Simulation summary

tetragonal PdNiGe (P4/nmm, no. 129) by SCAN → theoretical VBM–CBM gap 0.0 eV
triclinic As2Te2S (P-1, no. 2) by GW (G₀W₀@r2SCAN) → theoretical VBM–CBM gap 1.0 eV
monoclinic K2Zn3H8 (Pc, no. 7) by DD-r2SCANH with spin-orbit coupling → theoretical VBM–CBM gap 5.9 eV
Sr4NbVO8 (Cmmm) by HSE06 → theoretical VBM–CBM gap 2.4 eV
Al5C3N (P63mc), -1.5% biaxial strain in the (10-10) plane by HSE06 → theoretical VBM–CBM gap 1.4 eV; vs measured: unstrained Al5C3N (alloy, P63/mmc): band gap 2.2 eV
monoclinic CaCdTi2O6 (P2_1/m, no. 11) by r2SCANh → theoretical VBM–CBM gap 3.5 eV
cristobalite-type GeO2 (P4_12_12, no. 92) by HSE06 → theoretical VBM–CBM gap 5.5 eV; vs measured: GeO2 (rutile, P42/mnm): optical gap 5.35 eV (direct-allowed transition)
orthorhombic GeRuO4 (Cmmm, no. 65) by HSE06 → theoretical VBM–CBM gap 1.9 eV
rhombohedral Ge3Bi2Te6 (R3m, no. 160), -0.75% uniaxial strain along [11-20] by HSE12 → theoretical VBM–CBM gap 0.0 eV; vs measured: unstrained Ge3Bi2Te6 (R-3m): band gap 0.24 eV (0 K, intrinsic conductivity against temperature)
tetragonal Ba2Pd3PtAs4 (P-4m2, no. 115) by HSE06 → theoretical VBM–CBM gap 0.0 eV
monoclinic KLa(NH2)4 (C2/c, no. 15) by HSE06 → theoretical VBM–CBM gap 4.0 eV
Te2O5 (P21) by HSE06 → theoretical VBM–CBM gap 3.3 eV